First-principles data

An As_{S} center in spinel cadmium thioaluminate (dopant: As, 12.5%) was studied in DFT-r2SCAN (remark: doubtful), where its total spin magnetic moment of the cell equals 0.487 μ_B and its largest local magnetic moment (spin contribution) equals 0.115 μ_B. Within r²SCAN with spin-orbit coupling, SnTa2MoS6 (P6322) is found to have an electronic band gap Eg at the r²SCAN+SOC level of 0.55 eV. Within DFT-PBEsol, YScInN3 (No. 156) is found to have a volume of 12.7 Å3/atom. wurtzite boron phosphide (uniaxial strain ∥ [0001]: +2%) was studied in PBEsol on HSE06 bands+SOC (remark: doubtful), where its isotropically averaged electron mobility μe at 300 K equals 3193 cm2/V·s, its electron mobility along the stress direction at 300 K equals 4411 cm2/V·s, its average electron mobility perpendicular to the stress at 300 K equals 2584 cm2/V·s, its directionally averaged hole mobility at 300 K equals 1905 cm2/V·s, its μh along the stress axis at 300 K equals 1520 cm2/V·s and its average hole mobility perpendicular to the stress at 300 K equals 2097 cm2/V·s. When BP (F-43m) is measured, the hole mobility is 500 cm²/(V s) (1e+18 carriers per cm³, 295 K). When unstrained BP (zincblende, F-43m) is measured, the electron mobility is 120 cm²/(V s) (300 K, drift mobility). Within DFT-PBEsol, Hf4Ni5Sn4 (No. 160) is found to have a net magnetic moment μ of 0.00 μB/atom. ordered Si0.5Ge0.5O2 (No. 65) was studied in MS2, where its hole effective mass (harmonic mean over directions) equals 1.287 m_e. Within DFT-r2SCAN, Ti5In (No. 65) is found to have a G of 52 GPa and a Young's modulus (Y) of 135 GPa. LaMgAl (No. 62) (non-spin-polarized) was studied in DFT-r2SCAN, where its bulk elastic modulus equals 48 GPa. Within DFT-r2SCAN, Cd2SSe (P-6m2) is found to have an E_f of -0.63 eV atom⁻¹. Within r²SCAN+U+rVV10, KMnO2 (No. 12) is found to have a calculated density of 4.09 g/cm^3 and a decomposition energy (negative if stable) of 5 meV/atom. Within DFT-PBEsol, MoCu2Al (No. 216) is found to have a lowest Γ-point phonon frequency excluding acoustic modes (imaginary reported as negative) of 171.0 cm⁻¹. Within DFT-PBE, Ce2TiN3 (No. 71) is found to have a calculated density of 7.11 g/cm^3, an E_coh per atom of 6.42 eV atom⁻¹ and a N(EF) of 1.09 per eV per atom. Within r²SCAN with spin-orbit coupling, barium zirconium selenide (No. 148) is found to have a valence-band-edge spin splitting calculated with r²SCAN of 0.000 meV, a valence-band-edge Rashba constant calculated with r²SCAN of 0.00 eV Å, a CB-edge spin splitting Δc from r2SCAN of 0.000 meV, an αR (CBM, r2SCAN) of 0.00 eV Å and a valley splitting Δv of the valence band edge at the r²SCAN level of 0.000 meV. Within DFT-r2SCAN, Li2Cu2F7 (No. 9) is found to have a volume of 11.5 Å3/atom. Rb2KHoF6 (No. 14) was studied in r²SCAN+rVV10, where its calculated density equals 4.24 g/cm^3 and its decomposition energy (negative if stable) equals 4 meV/atom. Within DFT-r2SCAN, MgPt2Be (P4/mmm) is found to have an E_f of -0.84 eV atom⁻¹. Nb5Rh2Pt (No. 25) was studied in DFT-PBE, where its calculated density equals 10.71 g/cm^3, its decomposition energy (negative if stable) equals 40 meV/atom, its E_coh per atom equals 6.87 eV atom⁻¹ and its N(EF) equals 1.03 per eV per atom. Within r²SCAN+rVV10, Hg3Se2Br2 (No. 199) is found to have a net magnetic moment μ of 0.00 μB/atom. aluminum oxyhydroxide (No. 43) was studied in DFT-HSE06, where its volume equals 6.9 Å3/atom. As measured, AlO(OH) (Pnma) has a volume of 7.38 Å³/atom (diffraction). Within DFT-HSE06, Cs2NaGaBr6 (No. 225) is found to have a calculated bandgap of 2.66 eV. YNiC (P4/mmm) was studied in DFT-r2SCAN, where its calculated density equals 5.79 g/cm^3, its decomposition energy (negative if stable) equals 97 meV/atom, its E_coh per atom equals 5.84 eV atom⁻¹ and its N(EF) equals 0.50 per eV per atom. beta1-Cu3Al (No. 225) (under an applied pressure of 15 GPa) was studied in PET-MAD-S 1.6 (machine-learned potential), where its volume equals 11.0 Å3/atom. Ca2NI (No. 166) was studied in DFT-PBEsol, where its volume equals 22.1 Å3/atom. Within DFT-r2SCAN, MgTi2Tc (Fm-3m) is found to have a net magnetic moment μ of 0.00 μB/atom. Within r²SCAN+rVV10, B1 zirconium nitride is found to have an E_f of -2.02 eV atom⁻¹. In experiments on it, the formation enthalpy is -1.89 eV/atom (298 K). LaSbN2 (No. 15) was studied in r²SCAN+rVV10, where its calculated density equals 7.06 g/cm^3, its decomposition energy (negative if stable) equals 135 meV/atom and its E_coh per atom equals 4.87 eV atom⁻¹. Within DFT (LDA), InBN2 (No. 115) (ε_biax = +0.5% in the (110) plane) is found to have a calculated bandgap of 0.83 eV. LiEu2In (No. 225) was studied in DFT-r2SCAN, where its volume equals 30.9 Å3/atom. Au/Pd(100) (T = 320 K, F = 0.05 ML/s) was studied in PBE hop and exchange barriers with kinetic Monte Carlo, where its atoms entering the seed layer via the exchange mechanism equals 0.0 %. NiMnO2 (R-3m) (double counting: following, kelvin: 600) was studied in PBEsol+DMFT at 600 K, paramagnetic, where its paramagnetic DFT+DMFT gap equals 3.5 eV, its DMFT long-time local moment along one axis in the paramagnetic state, maximum over sites equals 4.8 μ_B and its largest instantaneous local magnetic moment along one axis from DMFT equals 4.84 μ_B. Within DFT-r2SCAN, BaMnSi (No. 129) is found to have a calculated density of 4.65 g/cm^3, a decomposition energy (negative if stable) of -30 meV/atom, an E_coh per atom of 3.73 eV atom⁻¹ and a N(EF) of 0.14 per eV per atom. B2 potassium chloride was studied in PBE+D3(BJ), where its volume equals 26.5 Å3/atom. Experimentally, KCl (Fm-3m) has a volume of 30.94 Å³/atom (diffraction).